First-principles data

Task: estimate the r²SCANh result for trigonal CsNO3 (P31, trigonal).
Answer: lattice constant a 10.867 Å and lattice constant c 7.698 Å
Experimentally, it has a = 10.95, c = 7.8 Å (diffraction).

Task: estimate the r²SCAN+U result for orthorhombic TcUCr2O8 (Cmmm, orthorhombic).
Answer: energy above hull 68 meV/atom and density 7.02 g/cm³

Task: estimate the r²SCAN+rVV10 result for Y6Sb5S (C2/m) (remark: metallic, and in good metals electrons carry most of the heat).
Answer: bulk over shear modulus 1.57, longitudinal sound speed 4.71 km/s, transverse sound speed 2.77 km/s, mean sound speed 3.07 km/s, Debye temperature 300 K and minimum lattice thermal conductivity 0.62 W/(m K)

Q: What does r²SCAN give for Ca2LaZn3 (Cmmm)?
A: The absorption of a small sphere in water (400 to 700 nm) is 28 μm²/μm³ and the absorption of a small sphere in water (700 to 1350 nm) is 6.2 μm²/μm³.

Q: What does r²SCAN give for hexagonal Ga2Gd (P6/mmm, hexagonal)?
A: The elastic constant (C11) is 193 GPa, the elastic constant (C12) is 53.5 GPa, the elastic constant (C13) is 32.9 GPa, the elastic constant (C33) is 121 GPa and the elastic constant (C44) is 60.1 GPa.

Q: What does PET-OMat-S (machine-learned potential) give for Ni substituting for Pt (site 3 of 5) in Mg3Pt12Bi (P4/mmm) (1 in 24)?
A: The substitution energy is 0.50 eV.

Task: estimate the r²SCAN result for Au2Bi (Fd-3m).
Answer: states at the Fermi level 0.21 per eV per atom

Task: estimate the r²SCAN with HSE06 band edges result for a V_Sb center in monoclinic IrSbAs (P21/c, monoclinic) (remark: further charges may be stable).
Answer: transition level above valence band (0/-1) 0.64 eV, transition level below conduction band (0/-1) 0.64 eV, transition level above valence band (-1/-2) 0.96 eV and transition level below conduction band (-1/-2) 0.31 eV